First-principles data

ε-NbN (P63/mmc, #194) was studied in r2SCAN (remark: metallic, and in good metals electrons carry most of the heat), where its B/G equals 4.59, its P-wave velocity VP equals 6.64 km s⁻¹, its transverse sound velocity equals 2.73 km s⁻¹, its average acoustic velocity equals 3.09 km s⁻¹, its T_Debye equals 415 K and its minimum lattice contribution to the thermal conductivity equals 1.4 W/mK. In experiments on NbN (hexagonal epsilon-NbN, P63/mmc), the longitudinal speed of sound is 8.77 km/s (ceramic, 300 K, ultrasonic interferometry) and the transverse speed of sound is 4.91 km/s (ceramic, 300 K, ultrasonic interferometry). In experiments on NbN (phase not stated), the Debye temperature is 309 K. Within r2SCAN, O2 Sn1 (I4/m, #87) is found to have a B/G of 3.02, a P-wave velocity VP of 5.35 km s⁻¹, a transverse sound velocity of 2.56 km s⁻¹, an average acoustic velocity of 2.88 km s⁻¹, a T_Debye of 347 K and a minimum lattice contribution to the thermal conductivity of 0.95 W/mK. Experimentally, O2 Sn1 (P42/mnm) has a longitudinal speed of sound of 7.05 km/s, a transverse speed of sound of 3.81 km/s, a mean speed of sound of 4.184 km/s (polycrystal, ultrasonic) and a Debye temperature of 570 K.